Computed values

Calculations on ordered Ga0.5Al0.5N in R3m, No. 160 (under biaxial strain of -1.6% in the (0001) plane) with PBEsol yield a calculated bandgap energy of 2.73 eV.
Calculations on KGa2I3Br4 in Cm, No. 8 with r2SCAN+rVV10 yield a calculated bandgap energy of 2.39 eV.
With PBEsol+D3, we obtain for inverse perovskite potassium auride oxide (under biaxial strain of -1% in the (001) plane) a calculated bandgap energy of 0.32 eV.
With PBEsol, we obtain for CaHf3S6 in C2/m, No. 12 a calculated bandgap energy of 0.00 eV.
With HSE06, we obtain for gallium(III) sulfide in C2, No. 5 a calculated bandgap energy of 2.92 eV. Measurements on Ga2S3 (Cc) find a band gap of 2.8 eV.
Calculations on trigonal magnesium arsenide with SCAN yield a calculated bandgap energy of 1.33 eV. Experiment gives Mg3As2 (cubic, Ia-3) a band gap of 2.6 eV.
With PBE, we obtain for γ-TiCu (under biaxial strain of -1.2% in the (110) plane) a calculated bandgap energy of 0.00 eV.
Calculations on Zn3AsSb in Pm-3m with PBE yield a calculated bandgap energy of 0.00 eV.
With WC, we obtain for PtRu3 in Pmmm, No. 47 a calculated bandgap energy of 0.00 eV.
With HSE06, we obtain for Cs2TaTlPo4 in I-42m, No. 121 a calculated bandgap energy of 2.03 eV.
Calculations on gold(I) chloride in P42/ncm, No. 138 (start: r²SCAN) with GW (G0W0@r2SCAN) yield a calculated bandgap energy of 3.31 eV.
With r2SCAN, we obtain for CaMgBeN2 in I4mm a calculated bandgap energy of 0.98 eV.
With HSE06, we obtain for thallium hexafluorosilicate in Fm-3m, No. 225 a calculated bandgap energy of 6.05 eV.
With HSE06, we obtain for AgScTe2 in R-3m, No. 166 a calculated bandgap energy of 1.03 eV.
Calculations on zinc-blende CdS in F-43m (at 2 GPa) with PBE yield a calculated bandgap energy of 1.11 eV. Experimentally, CdS (sphalerite, F-43m) at ambient pressure has a band gap of 2.42 eV (298 K).
Calculations on BaNd2PtO5 in P4/mbm, No. 127 with HSE06 (remark: 4f levels left out) yield a calculated bandgap energy of 3.77 eV.
Calculations on FePS in P21/c, No. 14 (start: r²SCAN) with GW (G0W0@r2SCAN) yield a calculated bandgap energy of 1.21 eV. Experimentally, it has a band gap of 0.25 eV (arsenopyrite type, ceramic, thermal gap, from data above 500 K, resistivity versus temperature).
Calculations on Rb2Pt2Pb in Ibam with HSE06 yield a calculated bandgap energy of 0.00 eV.
With HSE06@PBE, we obtain for wurtzite zinc sulfide ([11-20] axis strained uniaxially by -1%) a calculated bandgap energy of 3.43 eV. Experimentally, unstrained ZnS (2H, P63mc) has a band gap of 3.91 eV (2 K, gap at Gamma).
Calculations on Ag2Mo3O9(SeO3) in P21/c with HSE06 yield a calculated bandgap energy of 2.74 eV.
With HSE06, we obtain for KCa4As3 in P4/mmm a calculated bandgap energy of 0.85 eV.
With HSE06@PBE, we obtain for Rb2CdSe2O6 in R-3m, No. 166 a calculated bandgap energy of 5.45 eV. As measured, it has a band gap of 4.75 eV (powder, UV-vis diffuse reflectance).
With DD-r2SCANH with spin-orbit coupling, we obtain for SrCa2I6 in P-31m, No. 162 a calculated bandgap energy of 5.70 eV.
Calculations on NaCl-type barium selenide (P = 1.5 GPa) with HSE06@PBE yield a calculated bandgap energy of 2.64 eV. In experiments on BaSe (Fm-3m) at ambient pressure, the band gap is 3.6 eV.